Computed values

We ran MN12-SX on Ba$_3$Ta$_2$CrO$_9$ (P$\bar{3}$m1, #164) (+2% strain applied along the [0001] axis) and found that its calculated band gap is 0.00 eV.
When SrAg$_3$GaSe$_4$ (Pca2$_1$, #29) is calculated with r²SCAN, the magnetic moment is 0.00 μB/atom.
When the 193Ir Mössbauer spectrum of K$_4$CoIr$_3$S$_8$ (R$\bar{3}$m, #166) is calculated with r²SCAN, the isomer shift against Ir metal (Ir) is -0.80 mm/s.
We ran HSE06 + spin-orbit coupling on n-type carriers in AgAlSiSe$_4$ (I$\bar{4}$, #82) and found that its highest power factor over relaxation time (with a coefficient of at least 100 microvolt per K, 300 K) is 2.4 ×10¹⁰ W/(m K² s) and its highest power factor over relaxation time (with a coefficient of at least 100 microvolt per K, 600 K) is 16 ×10¹⁰ W/(m K² s).
When holes in SrMg2P2 (P-3m1) is calculated with HSE06 + spin-orbit coupling, the Seebeck coefficient at 300 K (doping 1e+18 per cm³) is 543 μV/K, the Seebeck coefficient at 300 K (doping 1e+19 per cm³) is 348 μV/K, the Seebeck coefficient at 300 K (doping 1e+20 per cm³) is 175 μV/K and the Seebeck coefficient at 300 K (doping 1e+21 per cm³) is 55 μV/K.
We ran HSE06 + spin-orbit coupling on n-type carriers in In$_2$GeSe (I$\bar{4}$2d, #122) and found that its Seebeck coefficient at 300 K (doping 1e+18 per cm³) is -109 μV/K and its Seebeck coefficient at 300 K (doping 1e+19 per cm³) is -35 μV/K.
We ran r²SCAN on Zr$_4$Ru$_3$Zn (Pmmm, #47) and found that its plasma frequency is 3.90 eV, its rms Fermi velocity is 5.99 ×10⁵ m/s, its resistivity times mean free path is 19.6 ×10⁻¹⁶ Ω m², its lowest plasma frequency is 3.17 eV, its highest plasma frequency is 4.42 eV and its resistivity times mean free path along best axis is 15.8 ×10⁻¹⁶ Ω m².
When Sr3Mn2O6 (I4/mmm) is calculated with r²SCAN, the formation energy is -2.69 eV/atom.
When K$_2$CaZn$_2$Se$_4$ (C2/m, #12) is calculated with r2SCAN+rVV10, the electrons per atom (filled shells, K 3p) is 6.0, the band centre from the valence band top (filled shells, K 3p) is -13.62 eV, the electrons per atom (filled shells, Zn 3d) is 10, the band centre from the valence band top (filled shells, Zn 3d) is -6.58 eV, the electrons per atom (filled shells, Se 4p) is 5.3 and the band centre from the valence band top (filled shells, Se 4p) is -1.86 eV.
We ran PET-OMat-S (machine-learned potential) on SrZn$_2$PtGe (I4mm, #107) and found that its bulk modulus is 69 GPa.
When BaZnF4 (Cmc21) is calculated with revPBE, the volume is 16.4 Å³/atom. When BaZnF4 (Cmc21) is measured, the volume is 14.79 Å³/atom (10 K, diffraction).
When amorphous B$_{15}$Co$_{73}$Ga$_{12}$ is calculated with r²SCAN (remark: a learned potential made the glass), the harmonic heat capacity (100 K) is 0.230 J/(g K), the harmonic heat capacity (150 K) is 0.316 J/(g K), the harmonic heat capacity (200 K) is 0.365 J/(g K), the harmonic heat capacity (250 K) is 0.395 J/(g K), the harmonic heat capacity (300 K) is 0.414 J/(g K) and the harmonic heat capacity (400 K) is 0.436 J/(g K).
We ran r²SCAN on double perovskite Sr$_2$LaBiO$_6$ and found that its energy above hull is 0.0 meV/atom, its cohesive energy is 5.28 eV/atom, its density is 6.47 g/cm³ and its formation energy with spin-orbit coupling is -2.548 eV/atom.
When CdSiN$_2$ (I$\bar{4}$2d, #122) is calculated with GLLB-SC, the calculated smallest direct gap is 3.500 eV.
When Nb$_3$Ta$_2$Mo$_2$ (R$\bar{3}$m, #166) is calculated with HSE06, the volume is 17.1 Å³/atom.
When Cr$_4$Ni$_{15}$Ga (P4/mmm, #123) is calculated with r2SCAN + spin-orbit coupling, the spin magnetisation is 0.42 T.
When the (11-23) surface of Mg2InSbTe2 (R3m) is calculated with r2SCAN+rVV10, the surface energy is 0.48 J/m2.
When TiGeO$_4$ (P2$_1$/c, #14) is calculated with r2SCAN + spin-orbit coupling, the undoped Seebeck coefficient (best conducting, 900 K) is -507 μV/K.
When Ca$_2$NiSbO$_6$ (P2$_1$/m, #11) is calculated with r2SCAN+U, the sizes of spin moments (with spin-orbit coupling, Ni) is 1.28 μB and the net spin moment (with spin-orbit coupling) is 1.00 μB per formula unit.
We ran HSE06 on BiNbO4 (I41/a) and found that its calculated least direct gap is 4.25 eV, its calculated band gap with spin-orbit coupling is 3.69 eV and its calculated least direct gap with spin-orbit coupling is 3.90 eV. Experimentally, BiNbO4 (P-1) has a band gap of 3.36 eV (powder, diffuse reflectance). Experimentally, BiNbO4 (phase not stated) has a band gap of 2.6 eV.
When Ba$_{12}$PtAu$_6$ (R$\bar{3}$, #148) is calculated with r²SCAN, the formation energy is -0.62 eV/atom.
When RbScSnI$_6$ (P312, #149) is calculated with r2SCAN+rVV10 shifted to the HSE06 gap, the refractive index at long wavelengths is 2.14, the electronic permittivity is 4.59, the refractive index at 589 nm is 2.32, the birefringence at long wavelengths is 0.120, the birefringence at 589 nm is 0.220 and the Abbe number is 6.0.
We ran Eliashberg theory (on r2SCAN's linear response, with PBEsol's spin-orbit correction) on Hf5Zr2N2 (C2/m) and found that its Sommerfeld coefficient γ in r2SCAN, with any correction for spin-orbit coupling is 34.47 mJ/(mol K²), its superconducting temperature by anisotropic Eliashberg theory in r2SCAN, with any correction for spin-orbit coupling is 6.1 K, its electron-phonon coupling λ is 0.81, its superconducting temperature by isotropic Eliashberg theory is 5.7 K, its spread of the superconducting gap over the Fermi surface in r2SCAN, with any correction for spin-orbit coupling is 38 % and its London penetration depth without defects is 112 nm.
When Y2CSe (P63/mmc) is calculated with r²SCAN, the electron mass (in the ab plane) is 0.22 m_e and the electron mass (along c) is 0.72 m_e.
When BaIn4 (C2/m) is calculated with r²SCAN, the mean Bader basin volume (Ba) is 28.7 Å³ and the mean Bader basin volume (In) is 30.1 Å³.
We ran r2SCAN shifted to the HSE06 gap on BiCoS (P213) and found that its refractive index at long wavelengths is 4.91, its electronic permittivity is 24.1, its refractive index at 589 nm is 4.29, its onset of direct absorption at 1 per μm is 1.09 eV, its calculated onset above band gap is 0.14 eV and its onset of direct absorption at 10 per μm is 1.22 eV.
When Hg$_3$ZrSe$_2$Cl$_6$ (P$\bar{3}$m1, #164) is calculated with r2SCAN+rVV10, the electron effective mass is 1.10 m_e.
When BaZrF$_6$ (Cmme, #67) is calculated with GW (G0W0@HSE06), the calculated smallest direct gap is 11.24 eV.
We ran r²SCAN on RhPdSn (Pnma, #62) and found that its interband ε2 (3 eV) is 10 and its interband ε2 (5 eV) is 8.3.
We ran r²SCAN on the Ti 2p core level of tetragonal PbTiO3 (P4mm) (reference: titanium, in space group 194) and found that its binding energy from the valence band top is 455.76 eV, its binding energy shift is 1.96 eV, its initial state part of the shift is 0.16 eV and its screening part of the shift is 1.80 eV.
We ran r2SCAN+rVV10 on La2FeS4 (Pbam) and found that its volume is 23.5 Å³/atom.
We ran r²SCAN on Nb$_3$VMo$_8$ (Immm, #71) and found that its electrons per atom (filled shells, Nb 4d) is 4.2, its band centre from the Fermi level (filled shells, Nb 4d) is -2.44 eV, its electrons per atom (filled shells, V 3d) is 3.8, its band centre from the Fermi level (filled shells, V 3d) is -1.73 eV, its electrons per atom (filled shells, Mo 4d) is 5.2 and its band centre from the Fermi level (filled shells, Mo 4d) is -2.48 eV.